Simulation summary

- PuYRbBr6 [No. 163]: r2SCAN+U theoretical Eg^dir 0.89 eV, theoretical Eg^SOC 0.56 eV
- AgNbO3 [Cmcm]: r²SCAN theoretical Eg^dir 1.41 eV; vs experiment: AgNbO3 (Pbcm): band gap 2.8 eV (polycrystal, UV-vis absorption)
- Cs3Sm2DySe6 [C2/m]: HSE06 (remark: 4f levels left out) theoretical Eg^dir 2.98 eV
- LaBS3 [Pna21]: HSE06 theoretical Eg^dir 3.49 eV, theoretical Eg^SOC 3.46 eV; vs experiment: band gap 2.9 eV (powder, diffuse reflectance)
- ordered Ge0.5Si0.5As [No. 160]: r2SCAN+rVV10 theoretical Eg^dir 1.13 eV
- C18H12CuS12 [No. 2]: HSE06 theoretical Eg^dir 0.32 eV
- VRbPS5 [No. 12]: r2SCAN+rVV10 theoretical Eg^dir 0.43 eV
- Cu2GdLaO2Te2 [No. 99]: HSE06 theoretical Eg^dir 2.13 eV, theoretical Eg^SOC 1.93 eV